DFT results

Zn2Se4O9 (P-1, no. 2) by r²SCAN+rVV10 => net magnetic moment 0.00 μB per atom
LiLuO2 (P2_1/c, no. 14) by DFT-r2SCAN => density 8.49 g/cm³, energy above competing phases 41 meV/atom, cohesive energy 6.00 eV/atom
rock-salt LiCl (Fm-3m, no. 225) by PBE+D4 => volume 16.6 Å³ per atom [measured: volume = 17.00 Å³/atom (diffraction)]
Ca2CdP2 (Cmc2_1, no. 36) by DFT-r2SCAN => mean electron effective mass 0.46 electron masses
HgZn2SSe2 (I-4m2) by PET-OMAD-S (machine-learned potential) => bulk modulus 62 GPa
Pt3Ga (I4/mcm) by DFT-PBEsol => bulk modulus 247 GPa
MgTiS3 (P1, no. 1) by DFT-HSE06 => calculated band gap 0.95 eV
Be (P6_3/mmc, no. 194), at a pressure of 6 GPa by DFT-PBEsol => volume 7.5 Å³ per atom [measured: Be (P63/mmc) at ambient pressure: volume = 8.11 Å³/atom (diffraction)]
CdSnF4 (Aem2, no. 39) by r²SCAN, an upper bound => depth of the polar well 45.1 meV per atom, barrier to reversing the polarisation 45.1 meV per atom
Ge, at a pressure of 0.5 GPa by GFN1-xTB (tight binding) => density of states within about 0.2 eV of the Fermi level 0.024 states/eV per atom
Cu3NbSe4 (P-43m, no. 215), at the lattice parameters of Cu3NbS4 by DFT-HSE06 => calculated smallest direct gap 2.554 eV [measured: unstrained Cu3NbSe4 (P-43m): smallest direct gap = 2.45 eV (powder, optical absorption)]
NaBiO3 (Cmcm, no. 63), gap: HSE06, wavelength: 589, thickness: 500 by an independent-particle absorption spectrum (r²SCAN, shifted to HSE06's gap) => calculated height of the onset of absorption above the band gap 0.25 eV, refractive index at 589 nm 2.41, birefringence at 589 nm 0.248